formula & space group & theory & magnetic moment per atom [μB/atom] & experiment \\
\hline
Zn4In2As3I5 & Pmm2 & r2SCAN+rVV10 & 0.00 & - \\
tetragonal FeCo$_{2}$Zn & P4/mmm & r2SCAN meta-GGA & 0.00 & - \\
CoFe2F8 & I-42m & r2SCAN+U & 0.00 & - \\
L21 MnCo$_{2}$Si & - & OFR2 & 1.25 & saturation moment per atom = 1.275 μB (L2_1 full Heusler) \\
trigonal YPt$_{2}$O$_{6}$ & P$\bar{3}$1m & r2SCAN meta-GGA & 0.11 & - \\
tetragonal Ti$_{5}$Ge$_{3}$ & I4/mcm & r2SCAN meta-GGA & 0.00 & - \\
rhombohedral Cs$_{2}$Gd$_{7}$SiCl$_{18}$ & R$\bar{3}$ & r2SCAN+rVV10 & 0.29 & - \\
orthorhombic LiBiSnTe$_{3}$ & Imm2 & r2SCAN+rVV10 & 0.00 & - \\
monoclinic lutetium calcium oxyborate & Cm & r2SCAN meta-GGA & 0.00 & - \\
orthorhombic Fe$_{5}$Ni$_{4}$Si$_{3}$ & Imm2 & HISS & 1.39 & - \\
tetragonal Fe$_{4}$Pd$_{5}$Pt$_{4}$ & I4/m & r2SCAN meta-GGA & 1.29 & - \\
tetragonal YSc$_{2}$Mg & P4mm & r2SCAN meta-GGA & 0.14 & - \\